Calculated properties

GGA-PBE run on cubic Laves phase CaAl2 finished: compression modulus = 56 GPa [experiment: bulk modulus 47 GPa]
r²SCAN run on Y-Mg-Ru compound YMg2Ru (space group Cmcm) finished: compression modulus = 69 GPa
r²SCAN run on iron silicide (Fe3Si) (space group Pm-3m) finished: compression modulus = 169 GPa
GGA-PBEsol run on Cu-Zr-In compound Cu2ZrIn (space group Fm-3m) finished: compression modulus = 134 GPa
r²SCAN run on Sr-Au-In compound Sr12Au6In (space group Im-3) finished: compression modulus = 22 GPa
r²SCAN run on Ca2Si (space group P-62m) finished: compression modulus = 42 GPa
r²SCAN run on ordered RhSn0.25Ge0.75 (space group Pm) finished: compression modulus = 146 GPa
r²SCAN+rVV10 run on Te2SeO9 (space group P-3c1) finished: compression modulus = 131 GPa
r²SCAN+rVV10 run on Sr3NbAs3O (space group Pnma) finished: compression modulus = 49 GPa
r²SCAN run on Ca-Ag-In compound CaAg2In (space group Fm-3m) finished: compression modulus = 62 GPa
r²SCAN run on lead magnesium oxide (PbMg2O4) (space group Fd-3m) finished: compression modulus = 142 GPa
LDA run on manganese chromium boride (MnCrB4) (space group P6/mmm), 2/2 SL (remark: doubtful) finished: compression modulus = 303 GPa
r²SCAN run on Ru-Zn-Al compound Ru6ZnAl5 (space group Immm) finished: compression modulus = 219 GPa
r²SCAN run on Ca-Zn-Al compound CaZn2Al4 (space group Cmmm) finished: compression modulus = 72 GPa
PET-OMat-S (machine-learned potential) run on Ta-Mo compound TaMo (space group Fd-3m) finished: compression modulus = 222 GPa
r²SCAN run on PbGaO(BO3) (space group Pnma) finished: compression modulus = 78 GPa
r²SCAN run on Sc3CO2 (space group C2/c) finished: compression modulus = 182 GPa
PET-OMat-S (machine-learned potential) run on Co-Pd-Ni compound Co3PdNi4 (space group Pmm2) finished: compression modulus = 175 GPa
r²SCAN run on titanium phosphide (Ti7P4) (space group C2/m) finished: compression modulus = 160 GPa
SevenNet-l3i5 (machine-learned potential) run on Ag-Pb-Bi compound Ag4PbBi (space group F-43m) finished: compression modulus = 65 GPa
r²SCAN run on ordered Hf0.5Ti0.5As (space group P-3m1) finished: compression modulus = 129 GPa
r²SCAN+rVV10 run on AgAsS2 (space group R-3) finished: compression modulus = 38 GPa
r²SCAN run on zirconium boride (ZrB12) (space group Fm-3m) finished: compression modulus = 239 GPa [experiment: bulk modulus 234 GPa (from elastic constants measured at low temperature)]
r²SCAN run on La-Mg-Re compound La2MgRe3 (space group P6_3/mmc) finished: compression modulus = 128 GPa